VCo7 (Fm-3m) by r2SCAN meta-GGA -> total magnetic moment per atom 1.2 μB per atom
orthorhombic barium orthosilicate (Pnma), n-type conduction by r2SCAN + SOC -> maximum PF/τ at 300 K with a Seebeck coefficient of at least 100 μV/K in magnitude 3.4 ×10¹⁰ W/(m K² s)
WCr2 (Fd-3m) by DFT (PBEsol) -> volume 13 A^3/atom
FrPd2Cl8 (P2/m) by r2SCAN+rVV10 -> CIE 1976 lightness 66, a* -6, b* (CIELAB color) 6, C* 8
ScZrAg4 (P4/mmm) by r2SCAN meta-GGA -> elastic constant C11 128 GPa, elastic constant C12 114 GPa, elastic constant C13 81.8 GPa, elastic constant C33 179 GPa, elastic constant C44 55.3 GPa, elastic constant C66 90.1 GPa
La2Fe (C2/m) by r2SCAN meta-GGA -> magnetization 0.24 T, spin polarisation at the Fermi level 10 %
L12 Pt3Cd by r2SCAN meta-GGA -> real dielectric function ε_1(633 nm) -11, imaginary part of the dielectric function at 633 nm 21
Zr6IrPd5 (Immm) by r2SCAN meta-GGA -> bulk resistivity times mean free path along the axis where the product is largest 17.3 ×10⁻¹⁶ Ω m²
Ru2Ni5Ge2Si2 (P3m1) by optB88-vdW -> average DOS within approximately ±0.4 eV of the Fermi level 0.579 states/eV per atom
CuPo (F-43m) by DFT (PBEsol) -> average DOS within approximately ±0.2 eV of the Fermi level 0.707 states/eV per atom, average v_F 6.575 10⁵ m/s, shear modulus (VRH average) 3.60 GPa, E_Hill 10.59 GPa, elastic stiffness constant C11 58.84 GPa, elastic stiffness constant C12 56.03 GPa
Ba2CuMgSb2F14 (P-1) by r2SCAN shifted to the HSE06 gap -> direct absorption onset at α = 1 μm⁻¹ 6.61 eV, calculated absorption onset energy minus bandgap 2.76 eV, direct absorption onset at α = 10 μm⁻¹ 7.41 eV, coefficient of direct absorption for 589 nm light 0.00 per μm, ideal solar cell efficiency for a 0.5 μm thick absorber with direct absorption only 0.0 %
Sr2Cu5Si3 (Ibam) by r2SCAN meta-GGA -> bulk resistivity times mean free path along the axis where the product is largest 24.6 ×10⁻¹⁶ Ω m²
La2Au4ZnGe3 (P-4m2) by r2SCAN meta-GGA -> ε_2^inter(3 eV) 12, ε_2^inter(5 eV) 7.3
Zr6CCl14 (Cmce) by r2SCAN meta-GGA -> a-axis electron effective mass 6.8 m_0, electron m* (∥ c) 8.5 m_0, b-axis electron effective mass 8.6 m_0
Zr2ZnAs (P21/m) by r2SCAN meta-GGA (remark: metallic, and in good metals electrons carry most of the heat) -> ratio of bulk to shear moduli (K/G) 1.68, speed of sound (longitudinal) 5.67 km/s, shear sound velocity 3.26 km/s, v_m 3.62 km/s, Debye temperature (Θ_D) 407 K, minimum lattice thermal conductivity κ_min 0.97 W/(m K)
LaH2I (P-3m1) by rVV10 -> volume 21 A^3/atom
low-temperature magnesium nickel hydride, hole-type charge carriers by r2SCAN + SOC -> thermoelectric power at 900 K and a carrier density of 1e+18 cm⁻³ 807 μV K⁻¹, thermoelectric power at 900 K and a carrier density of 1e+19 cm⁻³ 608 μV K⁻¹, thermoelectric power at 900 K and a carrier density of 1e+20 cm⁻³ 410 μV K⁻¹, thermoelectric power at 900 K and a carrier density of 1e+21 cm⁻³ 214 μV K⁻¹
(10-11)-oriented WRe2C2 surface (P6_3/mmc) by r2SCAN meta-GGA -> electron work function 5.0 eV
Hf2N2S (P-3m1), P on the S site (PS), at the allowed chemical potentials that minimize its formation energy by r2SCAN with HSE06 band edges -> formation energy at the VBM for charge state 0 1.28 eV, formation energy at the VBM for charge state -1 1.29 eV
Ni12As5 (I4/m) by r2SCAN meta-GGA -> λ at the reflectance dip 410 nm, minimum reflectance of the dip 39 %
K5Pr4Si4O16F (I-4) by r2SCAN meta-GGA -> average K vibrational frequency ω_av 158 1/cm, average Pr vibrational frequency ω_av 141 1/cm, average Si vibrational frequency ω_av 591 1/cm, average O vibrational frequency ω_av 451 1/cm, average F vibrational frequency ω_av 215 1/cm
stannite Cu2CdSnSe4 (I-42m), Sn vacancy, in the growth that favours it most by r2SCAN with HSE06 band edges -> formation energy with the Fermi level at midgap 2.85 eV
wollastonite (calcium metasilicate) (P-1), La on the Ca site (LaCa), 2i, frac. coords. 0.26 0.43 0.7, growth conditions minimizing the defect's E_form by r2SCAN with HSE06 band edges (remark: further charges may be stable) -> formation energy at the VBM for charge state +1 -3.87 eV, formation energy at the VBM for charge state -1 8.17 eV, formation energy at the VBM for charge state -2 15.08 eV, formation energy at the VBM for charge state -3 22.12 eV
Mg2MnAsO6 (P1), at a temperature of 300 K by r2SCAN+U -> phonon thermal conductivity (κ_ph) 13 W/(m K), isotopically pure κ_ph 13 W/(m K), lattice contribution to the thermal conductivity with 100 nm grains 8.0 W/(m K), phonon thermal diffusivity 4.2 mm²/s, C_V 3.05 MJ/(m³ K), mode-heat-capacity-weighted average anharmonic linewidth as a percentage of frequency 1.3
RaLaNiRuO6 (I-4), 99Ru Mössbauer spectrum by r2SCAN meta-GGA -> isomer shift at Ru nuclei with respect to a metallic Ru absorber -0.03 mm/s, Ru quadrupole coupling constant 0.09 mm/s, principal EFG component V_zz at the Ru site 1.18 ×10²¹ V/m², EFG asymmetry parameter η at the Ru site 0.03
Y3Ni6N (P2_1/m) by r2SCAN meta-GGA (remark: the magnetic order is undecided) -> total magnetic moment per atom 0.0 μB per atom
CsTm5Te8 (C2/m) by r2SCAN+rVV10 (remark: 4f levels left out) -> ΔE_hull 1 meV/atom, ρ 6.76 g/cm³, formation energy E_f calculated with spin–orbit coupling (SOC) -1.631 eV/atom
Ca2PdCu3Ga4 (P-4m2) by r2SCAN meta-GGA -> Drude plasma frequency 5.85 eV, Fermi-surface rms average of v_F 7.54 ×10⁵ m/s, figure of merit ρ_0λ 11.4 ×10⁻¹⁶ Ω m², ω_p,min 4.14 eV, largest principal value of ω_p 6.53 eV, product of bulk resistivity and mean free path (ρ_0λ) along the optimal axis 8.95 ×10⁻¹⁶ Ω m²
MoFe3Si2 (P4/mmm), +1.6% [001] uniaxial strain, lateral dimensions fixed by HISS -> softest optical mode frequency at q = 0 (negative if unstable) 142.1 1/cm
C16 Zr2Ni by r2SCAN+D3 -> formation energy -0.3 eV/atom; vs expt.: formation enthalpy -93.5 kJ/mol (by direct synthesis calorimetry)
Ca4AsSe2Cl (I4/mmm) by r2SCAN+rVV10 shifted to the HSE06 gap -> refractive index in the long-wavelength limit 2.33, electronic part of the relative permittivity (ε_el) 5.42, n at 589 nm 2.55, optical birefringence (λ → ∞) 0.035, birefringence (λ = 589 nm) 0.132, direct absorption onset at α = 1 μm⁻¹ 2.28 eV
NbRe (Cmmm) by vdW-DF-cx (remark: doubtful: it includes the strain energy of another functional's geometry) -> formation energy -0.2 eV/atom